Calculated properties

When orthorhombic YPd₃O₆ in Cmmm is calculated with DFT-r2SCAN, the K0 is 195 GPa.
We ran PBEsol+DMFT on tetragonal Ru₄PtAl₅ in P4/mmm and found that its largest paramagnetic-state d-shell local moment at long times is 0.132 μ_B, its largest instantaneous d-shell magnetic moment is 1.396 μ_B and its mass enhancement m*/m is 1.170.
We ran DFT-PBEsol on trigonal InSn₂Te₃ in P3̄m1 and found that its atomic volume is 30.4 A^3/atom.
When hexagonal Er₅Sb₃ in P6₃/mcm is calculated with r2SCAN+rVV10, the elastic stiffness C11 is 146 GPa, the elastic stiffness C12 is 66.2 GPa, the elastic stiffness C13 is 35.3 GPa, the elastic stiffness C33 is 136 GPa and the elastic stiffness C44 is 41.0 GPa.
We ran HSE06+D3 on trigonal Hg₂Al(BC₄N₄)₃(CN)₄ in P3m1 and found that its calculated band-gap energy is 6.17 eV.
When tetragonal Ti₂Rh₂Au in P4/mbm is calculated with DFT-r2SCAN, the elastic stiffness C11 is 262 GPa, the elastic stiffness C12 is 187 GPa, the elastic stiffness C13 is 120 GPa, the elastic stiffness C33 is 312 GPa, the elastic stiffness C44 is 54.5 GPa and the elastic stiffness C66 is 70.8 GPa.
We ran r2SCAN + SOC on Rb2LiLuBr6 in Fm-3m and found that its VB spin splitting is 0.00 meV, its valence-band spin-splitting strength αv is 0.00 eV Å, its SOC-induced conduction-band spin splitting is 0.00 meV and its SOC-induced spin-splitting parameter α (conduction band) is 0.00 eV Å.
We ran DFT-r2SCAN on monoclinic Rh₂IrTe₆ in C2/m and found that its elastic stiffness C46 is 3.6 GPa.
When OsAl₂(001)/Zr₃GeO₈(001) is calculated with r2SCAN+rVV10 with HSE06 band edges, the ΔEv (OsAl₂ relative to Zr₃GeO₈) is 3.85 eV and the ΔEc (OsAl₂ relative to Zr₃GeO₈) is -0.83 eV.
We ran r2SCAN + SOC on triclinic NbPCl₁₀ in P1̄ and found that its VB spin splitting is 0.00 meV, its valence-band spin-splitting strength αv is 0.00 eV Å, its SOC-induced conduction-band spin splitting is 0.00 meV and its SOC-induced spin-splitting parameter α (conduction band) is 0.00 eV Å.
When trigonal SnSTe in P3m1 is calculated with r2SCAN+D3(BJ) (remark: without LO-TO splitting), the top zone-centre optical mode is 299 1/cm.
Experiment gives TiSe (P63/mmc) a volume of 17.06 Å³/atom (diffraction). We ran BEEF-vdW on TiSe in P-6m2 and found that its atomic volume is 17.4 A^3/atom.